First-principles data

Calculations on Cl₆NbTl (space group C2/c) with r2SCAN+rVV10 (remark: without LO-TO splitting) yield a highest-frequency Γ mode without LO–TO splitting of 383 1/cm. In experiments on Al (Fm-3m), the electron–phonon coupling constant is 0.38 (by McMillan's formula, inverted McMillan formula from Tc and the Debye temperature). Calculations on Al with DFT (r2SCAN) yield an electron-phonon coupling strength λ of 0.373 and an electron mean free path at room temperature of 27.25 nm.